Computed values

r2SCAN+rVV10+SOC gives Cd₃HgS₂Se₂ (R3m) a calculated minimum direct band gap of 0.477 eV.
LDA gives Ge₂Sn₅C (Pmm2) a calculated electronic band gap of 0.00 eV.
r2SCAN gives Ta3GaSi (Cmmm) a volume-normalised absorption cross-section of a small spherical particle in water over 400–700 nm of 13 μm²/μm³ and a volume-normalised absorption cross-section of a small spherical particle in water over 700–1350 nm of 4.9 μm²/μm³.
PBEsol gives zincblende iron mononitride a bulk modulus K of 299 GPa. Experimentally, FeN (P63/mmc) has a bulk modulus of 198 GPa (synchrotron powder XRD in a diamond anvil cell).
r2SCAN+rVV10 gives Li₂SeCl₆ (R3̄) an electron occupation of the 4p subshell per selenium atom of 3.0, an electron occupation of the 3p subshell per chlorine atom of 5.4 and a chlorine 3p band centre (filled states only, valence band top at zero) of -1.58 eV.
r2SCAN predicts that TiVS₂ (Pmma) has a B/G of 1.43, a longitudinal elastic wave velocity (v_l) of 6.55 km s⁻¹, a v_t of 3.94 km s⁻¹, an average elastic wave velocity v_m of 4.36 km s⁻¹, a Debye temperature θ_D of 517 K and a minimum lattice thermal conductivity κ_min of 1.3 W/(m·K).
PBE+D3 predicts that MnAl2O4 spinel (Fd-3m) (remark: D3 may have made this false) has a bulk modulus K of 187 GPa. When it is measured, the bulk modulus is 200 GPa (single crystal, Brillouin scattering).
r2SCAN+rVV10 shifted to the HSE06 gap gives K₃Np₃HfS₈ (R3̄m) a calculated onset energy in excess of the band gap E_g of 0.09 eV, a photon energy hν at the 10 per micron onset of direct absorption of 1.79 eV, an α_direct at λ = 589 nm of 23 per μm and an ideal PCE at 0.5 μm absorber thickness (direct transitions only) of 28.3 %.
r2SCAN gives BaPd₂Ge₂ (Cmcm) an absorptive part of the interband relative permittivity at 0.5 eV of 20, an absorptive part of the interband relative permittivity at 0.75 eV of 17, an absorptive part of the interband relative permittivity at 1 eV of 18, an absorptive part of the interband relative permittivity at 1.25 eV of 18, an absorptive part of the interband relative permittivity at 1.5 eV of 22 and an absorptive part of the interband relative permittivity at 2 eV of 14.
r2SCAN gives Pr₂W₃O₁₂ (C2/c) a bulk modulus K of 68 GPa.
PET-OMAD-S+D3(BJ) (machine-learned potential) predicts that the point defect Si_Ga (site 6 of 8) in Ga₄P₃As (R3m) (sublattice concentration 1/24) has a substitutional energy of 0.48 eV.
PBEsol gives ZrV₂O (Cmmm) a magnetic moment of 0.09 Bohr magnetons per atom.
HSE06+D3 gives CoHfS3 (P-3m1) (remark: the magnetic order is undecided) a maximum on-site magnetic moment of 2.37 Bohr magnetons and a magnetization of 0.00 T.
r2SCAN+U predicts that Fe7SiO12 (Fdd2) has a theoretical density of 4.82 g cm⁻³ and an E_hull (compound itself excluded from the hull) of 72 meV atom⁻¹.
HSE06+BSE predicts that CsSrIrH₆ (F4̄3m) has a first bright exciton energy E_X of 3.393 eV and a 589 nm refractive index with excitonic contributions included of 2.098.
r2SCAN with HSE06 band edges predicts that the point defect As_Si in monoclinic barium disilicate (at (0.07, 0.11, 0.77), Wyckoff 8f, defect E_form minimized over allowed chemical potentials) (remark: further charges may be stable) has a defect formation energy of the +1 charge state for E_F at the valence band edge of -1.70 eV, a defect formation energy of the 0 charge state for E_F at the valence band edge of 2.09 eV, a defect formation energy of the -1 charge state for E_F at the valence band edge of 5.46 eV, a defect formation energy of the -2 charge state for E_F at the valence band edge of 11.73 eV and a defect formation energy of the -3 charge state for E_F at the valence band edge of 17.87 eV.
r2SCAN gives La₃BiO₄ (P4/mmm) a calculated electronic band gap of 0.00 eV.
PET-OMat-S (machine-learned potential) gives Ba₂Cu₆In (P3̄m1) a V/N of 20.9 A^3/atom.
r2SCAN gives Ca₃Zn₂Ge₃ (Cmcm) a mean Bader atomic volume of calcium of 14.7 Å³, a mean Bader atomic volume of zinc of 19.0 Å³ and a mean Bader atomic volume of germanium of 29.9 Å³.
HSE06 gives CaAgPaS₄ (Imma) a calculated electronic band gap of 2.73 eV.
r2SCAN with HSE06 band edges predicts that the point defect Pb_Bi in sillenite-type Bi₁₂GeO₂₀ (remark: further charges may be stable) has a 0–0 transition energy for electron capture starting from charge state 0 of 2.73 eV, a relaxation energy for electron capture in charge state 0 of 0.79 eV, an average phonon energy ⟨ħω⟩ for electron trapping at a defect of charge 0 of 48 meV, a HR factor S, lower limit (e⁻ capture, charge state 0) of 16.2, a classical barrier for nonradiative electron capture in the 0 charge state of 1.20 eV and a vertical emission energy for radiative electron capture by the 0 state of 1.94 eV.
r2SCAN with spin–orbit coupling gives free carriers (electrons) in trechmannite (AgAsS₂) a Seebeck coefficient at 900 K and a carrier concentration of 1e+18 cm⁻³ of -724 μV K⁻¹, a Seebeck coefficient at 900 K and a carrier concentration of 1e+19 cm⁻³ of -527 μV K⁻¹, a Seebeck coefficient at 900 K and a carrier concentration of 1e+20 cm⁻³ of -327 μV K⁻¹ and a Seebeck coefficient at 900 K and a carrier concentration of 1e+21 cm⁻³ of -116 μV K⁻¹.
r2SCAN predicts that VMn₅Ga₄ (110) (P4/mmm) (6.0 Å slab) (remark: doubtful) has a D(E) averaged from about 0.2 eV below to about 0.2 eV above E_F of 0.579 states/eV per atom, a spin polarization around the Fermi energy of -36.46 % and a max. atomic spin moment m_s of 3.607 Bohr magnetons.
PBEsol gives YCo₂P₂ (I4/mmm) (remark: without LO-TO splitting) a highest phonon wavenumber at q = 0 (without LO–TO splitting) of 397 cm-1.